Computed values

With DFT (r2SCAN), we obtain for tetragonal V$_{5}$Mo$_{4}$Fe (P4/mmm) a log moment slope with log volume of 3.24 and a hydrostatic bulk modulus of 209 GPa. Calculations on orthorhombic Mn$_{2}$FeGa$_{3}$ (Cmce) with DFT (r2SCAN) yield a log moment slope with log volume of 0.75 and a hydrostatic bulk modulus of 112 GPa. With DFT (r2SCAN), we obtain for hexagonal Sc$_{3}$Ti (P6$_{3}$/mmc) a log moment slope with log volume of 1.75 and a hydrostatic bulk modulus of 61.5 GPa. Calculations on tetragonal chromium tantalate (CrTaO$_{4}$) (I4$_{1}$md) with r2SCAN+U yield a log moment slope with log volume of 0.23 and a hydrostatic bulk modulus of 232 GPa. In experiments on CrTaO4 (alloy, P42/mnm), the bulk modulus is 181 GPa. With DFT (r2SCAN), we obtain for hexagonal VCrCo$_{6}$ (P$\bar{6}$m2) a log moment slope with log volume of 2.16 and a hydrostatic bulk modulus of 179 GPa. Calculations on monoclinic Ca$_{8}$GaGe$_{2}$ (C2/m) with DFT (r2SCAN) yield a log moment slope with log volume of 0.91 and a hydrostatic bulk modulus of 27.2 GPa. With DFT (r2SCAN), we obtain for orthorhombic BaSr$_{3}$In$_{2}$ (Pmc2$_{1}$) a log moment slope with log volume of 0.83 and a hydrostatic bulk modulus of 18.8 GPa. With DFT (r2SCAN), we obtain for cubic CrAl$_{10}$ (Fd$\bar{3}$m) a log moment slope with log volume of 5.61 and a hydrostatic bulk modulus of 87.0 GPa. With DFT (r2SCAN), we obtain for tetragonal V$_{4}$Ir$_{5}$Zn (P4/mmm) a log moment slope with log volume of 4.93 and a hydrostatic bulk modulus of 255 GPa. Calculations on tetragonal Fe$_{6}$CoAl (P4/mmm) with DFT (r2SCAN) yield a log moment slope with log volume of 0.57 and a hydrostatic bulk modulus of 168 GPa. Calculations on orthorhombic PrMnB$_{4}$ (Pbam) with DFT (r2SCAN) (remark: 4f moments left out) yield a log moment slope with log volume of 1.93 and a hydrostatic bulk modulus of 163 GPa. Calculations on orthorhombic Ba$_{7}$In$_{2}$SbN$_{2}$ (Cmmm) with r2SCAN+rVV10 yield a log moment slope with log volume of 0.29 and a hydrostatic bulk modulus of 33.7 GPa. With DFT (r2SCAN), we obtain for Ag6(AsF6)F6 (R-3) a log moment slope with log volume of -0.03 and a hydrostatic bulk modulus of 43.7 GPa. Calculations on LaFe4Si4 (I4/m) with DFT (r2SCAN) yield a log moment slope with log volume of 1.53 and a hydrostatic bulk modulus of 116 GPa. With DFT (r2SCAN), we obtain for Zr3Ga (Pm-3n) a log moment slope with log volume of -7.25 and a hydrostatic bulk modulus of 103 GPa. With DFT (r2SCAN), we obtain for hexagonal TiCoGe (P$\bar{6}$2m) a log moment slope with log volume of 2.06 and a hydrostatic bulk modulus of 166 GPa. With DFT (r2SCAN), we obtain for trigonal Ca$_{3}$La$_{2}$Mg$_{4}$ (P$\bar{3}$m1) a log moment slope with log volume of -2.92 and a hydrostatic bulk modulus of 27.9 GPa. With DFT (r2SCAN), we obtain for TiMn4Ga (C2/m) a log moment slope with log volume of 0.79 and a hydrostatic bulk modulus of 87.0 GPa. Calculations on orthorhombic NiPtO$_{4}$ (Cmmm) with r2SCAN+U yield a log moment slope with log volume of 0.83 and a hydrostatic bulk modulus of 175 GPa. Calculations on tetragonal NiPd$_{9}$Cu$_{2}$ (P4/mmm) with DFT (r2SCAN) yield a log moment slope with log volume of 2.64 and a hydrostatic bulk modulus of 179 GPa. Calculations on Ti2Cr2AlC3 (P63/mmc) with DFT (r2SCAN) yield a log moment slope with log volume of 1.81 and a hydrostatic bulk modulus of 182 GPa. With DFT (r2SCAN), we obtain for tetragonal Sc$_{5}$SiTe$_{4}$ (I4/m) a log moment slope with log volume of 0.88 and a hydrostatic bulk modulus of 63.6 GPa. Calculations on monoclinic La$_{3}$Ag$_{2}$In$_{4}$ (C2/m) with DFT (r2SCAN) yield a log moment slope with log volume of -0.02 and a hydrostatic bulk modulus of 57.0 GPa. With DFT (r2SCAN), we obtain for orthorhombic EuAg$_{2}$ (Imma) a log moment slope with log volume of 0.00 and a hydrostatic bulk modulus of 50.9 GPa.